According to r2SCAN+U, In3UBr2Cl6 (C2/m) has a volume per atom of 32.3 Å^3/atom.

Measurements on C14H20Cl2N4O4 (P-1) find a volume of 10.38 Å³/atom (294 K, diffraction). At the r2SCAN+rVV10 level, C14H20Cl2N4O4 (P-1) shows a volume per atom of 9.5 Å^3/atom.

According to r2SCAN shifted to the HSE06 gap, Rb2Sn(IO3)6 (R-3) has an ordinary index n_o at 589 nm (E ⊥ c) of 1.98 and a refractive index n_c at 589 nm of 2.07.

At the r2SCAN level, KNaCd3O4 (Cm) shows a zz component of the K electric-field-gradient tensor in its principal axis system of 2.41 ×10²¹ V/m², a K quadrupolar asymmetry parameter η_Q of 0.49, a magnitude of C_Q(K) of 3.51 MHz, a K NQR frequency ν_NQR (highest line) of 1.82 MHz, a zz component of the Na electric-field-gradient tensor in its principal axis system of 1.62 ×10²¹ V/m² and a Na quadrupolar asymmetry parameter η_Q of 0.89.